Simulation summary

According to r²SCAN, BaSrMgTeO6 (F-43m) has an isotropic average of the static dielectric tensor of 17.3, an average polar optical phonon (POP) energy of 55 meV and a mean phonon frequency of 41 meV. As measured, BaSi2O5 (Pnma) has a static permittivity of 6.7 (polycrystal, 92% dense, Hakki-Coleman resonator). According to r²SCAN, sanbornite (barium disilicate) has an isotropic average of the static dielectric tensor of 7.6, an average polar optical phonon (POP) energy of 48 meV and a mean phonon frequency of 59 meV. At the r²SCAN level, ZnAl2Te2Se2 (C2) shows an isotropic average of the static dielectric tensor of 9.1, an average polar optical phonon (POP) energy of 33 meV and a mean phonon frequency of 22 meV. According to r²SCAN, clinosafflorite (cobalt diarsenide) (remark: By 300 K the gap moves by over half of itself, which is too much for a theory of second order) has an isotropic average of the static dielectric tensor of 37.3, an average polar optical phonon (POP) energy of 38 meV and a mean phonon frequency of 27 meV.